DFT results

| Compound | Symmetry | Case | Theory | Average volume per atom [A^3/atom] | lab value |
|---|---|---|---|---|---|
| NaLiGeF6 | P312 | - | r2SCAN+D3(BJ) | 12 | - |
| Ta2WC2 | I4/mmm | - | GGA-PBEsol | 12 | - |
| Li3Y2ScTe6 | C2/m | - | r2SCAN+rVV10 | 28 | - |
| Li2V3O5 | P4_1 | - | r2SCAN+U | 9 | - |
| Cu3AsSeS3 | R3m | - | HSE12 | 19 | - |
| KUCl4 | C2/c | - | r2SCAN+U | 30 | - |
| M'-lutetium orthotantalate | - | +1.2% biaxial strain in the (100) plane | GGA-PBEsol | 12 | unstrained LuTaO4 (P2/c): volume 11.92 Å³/atom (diffraction) |
| Tl2InGaTe4 | I-42m | - | r2SCAN+rVV10 | 32 | - |
| SnSi6C2Ge5 | R3m | at 3 GPa | r2SCAN meta-GGA | 18 | - |
| Cu2CdGeS2Se2 | Fmm2 | - | r2SCAN meta-GGA | 21 | - |
| cubic RbBH4 | F-43m | - | r2SCAN+D4 | 14 | - |
| Sc6SbSe5 | C2/m | - | r2SCAN meta-GGA | 21 | - |
| columbite-type zinc metavanadate | - | - | r2SCAN+U | 10 | ZnV2O6 (C2): volume 11.07 Å³/atom (diffraction) |
| YB6 | Pm-3m | - | MS2 | 10 | - |
| InGaB2As4 | P1 | -0.75% biaxial strain in the (001) plane | GGA-PBEsol | 19 | - |
| AgAuC2O6 | R32 | 2 + 2 superlattice | GGA-PBEsol | 11 | - |